DFT results

compound & symmetry & system & theory & result & experimental value \\
\hline
RuO(PO$_4$) & P4/n & - & r2SCAN meta-GGA & density 4.75 g/cm³; cohesive energy 5.05 eV/atom & - \\
sodium iridium germanide Na$_4$IrGe & P4/nmm & - & r2SCAN meta-GGA & resistivity at 300 K 13.7 μΩ cm & - \\
LiBO$_2$ & Pca2$_1$ & - & r2SCAN meta-GGA & density 2.89 g/cm³; energy above competing phases -25 meV/atom; cohesive energy 5.92 eV/atom & LiBO2 (P21/c): density = 2.223 g/cm³ (298 K) \\
barium hafnium telluride BaHfTe$_3$ & Pnma & temperature: 300 & Boltzmann equation in PET-MAD, on a structure that the potential relaxed and DFT didn't & mean lattice thermal conductivity at 300 K by the Boltzmann equation in a learned potential 0.99 W/(m K); lattice thermal conductivity in its best direction at 300 K by the Boltzmann equation in a learned potential 1.14 W/(m K); lattice thermal conductivity in its worst direction at 300 K by the Boltzmann equation in a learned potential 0.81 W/(m K); ratio of the best direction's lattice thermal conductivity to the worst's at 300 K by the Boltzmann equation in a learned potential 1.40; mean lattice thermal conductivity with one isotope of each element at 300 K by the Boltzmann equation in a learned potential 1.00 W/(m K); mean width of the phonons, as a share of their frequency, at 300 K by the Boltzmann equation in a learned potential 3.4 % & - \\
tantalum titanium carbide TaTi$_3$C$_4$ & Pm$\bar{3}$m & - & GGA-PBEsol & density 7.577 g/cm³; mean distance to the nearest neighbour 2.169 Å; lattice constant a 4.338 Å; mean distance from Ta to its 6 nearest neighbours 2.169 Å; mean distance from Ti to its 6 nearest neighbours 2.169 Å & - \\
scheelite-type ZrSiO$_4$ & - & - & HSE06 hybrid DFT & computed least direct gap 6.08 eV & - \\
2H-InAs & - & - & GFN1-xTB (tight binding) & shear modulus (Hill average) 14.66 GPa; Young's modulus (Hill average) 40.27 GPa; elastic constant C11 73.61 GPa; elastic constant C12 44.41 GPa; elastic constant C13 37.89 GPa; elastic constant C33 90.76 GPa & InAs (F-43m): shear modulus = 29.5 GPa (isotropic average of measured elastic constants), Young's modulus = 74 GPa \\
InSbSe$_2$ & R3m & - & r2SCAN meta-GGA & computed least direct gap 0.63 eV & - \\